Simulation summary

| Compound | Space group | System | Theory | Remark | Result | experiment |
|---|---|---|---|---|---|---|
| monoclinic Sc6AsSe3 | P21/m | - | DFT-r2SCAN | - | Vzz(As) -6.65 ×10²¹ V/m²; EFG asymmetry (As) 0.67; size of the As NMR quadrupolar coupling CQ 50.0 MHz; highest As NQR frequency 26.8 MHz | - |
| monoclinic BaSr2Au8Sn3 | C2/m | - | DFT-r2SCAN | - | Vzz(Ba) -5.08 ×10²¹ V/m²; EFG asymmetry (Ba) 0.65; size of the Ba NMR quadrupolar coupling CQ 29.0 MHz; highest Ba NQR frequency 15.5 MHz; Vzz(Sr) 1.29 ×10²¹ V/m²; EFG asymmetry (Sr) 0.36 | - |
| CrSi2 | Fddd | - | DFT (LDA) | - | incompressibility 219 GPa | CrSi2 (P6222): bulk modulus 172 GPa (single crystal) |
| tetragonal Hf3Si2 | P4/mbm | sodium incorporated on the hafnium sublattice (6-fold site), 1 of 18 replaced | DFT-PBEsol | - | substitution energy E_sub 3.38 eV | - |
| monoclinic ScGaInAlN4 | Pm | - | DFT-r2SCAN | - | elastic Debye temperature θD 534.8 K | - |
| cubic CrAsSe | P213 | at a temperature of 300 K | DFT-r2SCAN | - | phonon frequency at which cumulative κ_lat reaches 50% of the total 66 cm⁻¹; phonon frequency at which cumulative κ_lat reaches 90% of the total 126 cm⁻¹ | - |
| tetragonal LaRhGa5 | P4/mmm | - | HSE12s | - | density of electronic states g(E) within roughly 0.4 eV on either side of the Fermi level 0.268 states/eV per atom | - |
| CaGd2Te4 | P2/m | - | r²SCAN+rVV10 shifted to the HSE06 gap | - | calculated absorption onset relative to the band gap 0.86 eV; energy at which direct absorption first reaches 10 per micrometre 2.36 eV; direct absorption coefficient at 589 nm 1.2 per μm; theoretical maximum power conversion efficiency of a 0.5 μm thick solar cell from direct absorption 12.5 % | - |
| TiAs | P-6m2 | -3% biaxial strain in the (0001) plane | LDA+SOC | - | net spin moment 0.20 μB/atom | - |
| Ba3(BO3)(PO4) | P63mc | - | DFT-r2SCAN | - | maximum longitudinal piezoelectric stress coefficient 0.43 C m⁻²; effective d33 along the optimum direction 2.8 pC/N; largest shear piezoelectric strain coefficient 1.5 pC/N; magnitude of dh 4.5 pC/N; maximum g33 over all directions 32.1 mV m/N; max. thickness-mode k² 1.6 % | - |
| tetragonal Sc2CoAl4Si2 | I4/mmm | - | DFT-r2SCAN | - | formation energy per atom -0.58 eV per atom | - |
| monoclinic KSb3S5(11-1) surface | P21/c | - | r²SCAN+rVV10 | - | E_surf 0.25 J m⁻² | - |
| rhombohedral BaAl2Sb2O7 | R32 | - | DFT-HSE06 | - | formation energy per atom -2.41 eV per atom | - |
| tetragonal CsK2Ag2H4I4F5(103) surface | P-42m | - | DFT-r2SCAN | - | E_surf 0.18 J m⁻² | - |
| monoclinic MgZnGe2O6 | C2/c | - | DFT-r2SCAN | - | electron Fröhlich parameter αe 1.61; polaron binding energy for electrons 107 meV; polaron-renormalized electron effective mass 0.45 m_e; average ħω_LO 65 meV | - |
| monoclinic In6SnBi2 | C2/m | - | r²SCAN+rVV10 | - | imaginary part of the dielectric constant due to interband transitions at 3 eV 10; imaginary part of the dielectric constant due to interband transitions at 5 eV 2.5 | - |
| Ti8GaGe2 | C2/m | - | DFT-r2SCAN | - | elastic stiffness constant C46 10.3 GPa | - |
| NaPbBi | Cmc21 | - | r²SCAN+rVV10 | - | worst-axis resistivity scaling figure of merit ρ0 × λ 97.3 ×10⁻¹⁶ Ω m² | - |
| monoclinic Ca3AlN3 | P21/c | calcium-on-aluminum antisite defect, growth conditions giving the lowest defect formation energy | r²SCAN with HSE06 band edges | further charges may be stable | defect formation energy of the +1 charge state for EF at the valence band edge 3.00 eV; defect formation energy of the 0 charge state for EF at the valence band edge 2.93 eV; defect formation energy of the -1 charge state for EF at the valence band edge 3.72 eV | - |
| rhombohedral Y3Sc3Zn2N2 | R-3m | 1:1 superlattice | rSCAN | doubtful: it includes the strain energy of another functional's geometry | formation energy per atom -1.01 eV per atom | - |
| Cu2Be3Te4 | P-4m2 | - | DFT-HSE06 | - | calculated minimum direct energy gap 1.94 eV | - |
| monoclinic Ba3Ga10GeO20 | C2/m | - | DFT-r2SCAN | without LO-TO splitting | highest phonon wavenumber at q = 0 (without LO–TO splitting) 825 cm⁻¹ | - |
| Mg2P2Se6 | R-3 | Sb on Se's site | r²SCAN+rVV10 with HSE06 band edges | - | number of unpaired electrons in the +3 charge state 0.00; number of unpaired electrons in the +2 charge state 1; number of unpaired electrons in the 0 charge state 1; number of unpaired electrons in the -1 charge state 0.00 | - |
| Ca4Ir2InGaN2 | I4/mmm | - | DFT (LDA) | - | formation energy per atom -0.73 eV per atom | - |
| rhombohedral Ca2Ir3Si | R-3m | - | DFT-r2SCAN | - | density of electronic states g(E) within roughly 0.2 eV on either side of the Fermi level 0.570 states/eV per atom | - |
| Y2AlSi | Amm2 | - | DFT-PBEsol | - | S-wave velocity of the polycrystalline material 3.583 km/s; elastic Debye temperature θD 416.6 K | - |
| monoclinic Sr2CoSbO6 | C2/m | - | r²SCAN+U | - | effective electron mass at 2° to the a* axis 5.0 m_e; b-axis electron effective mass 21 m_e; electron effective mass along a direction 2° from [001] 28 m_e | - |
| orthorhombic BSe (boron monoselenide) | Fmm2 | 2D sheet, 1-layer | r²SCAN+D3(BJ) | - | cleaving energy 0.28 J m⁻² | - |
| tetragonal LiNpS2 | I41/amd | Np-237 Moessbauer spectrometry | DFT-r2SCAN | - | isomeric shift of Np referred to NpAl2 21 mm/s | - |
| monoclinic RbCeSi2O6 | C2/c | - | r²SCAN+U | - | μ_0M_s 0.081 T | - |
| orthorhombic BaSr2Ge4 | Immm | - | DFT-r2SCAN | - | mean atomic volume 28.4 A^3/atom | - |
| rhombohedral lanthanum aluminate | R-3c | aluminum vacancy | DFT-HSE06 | - | net spin moment at charge 0 1 μ_B; net spin moment at charge -3 0 μ_B | - |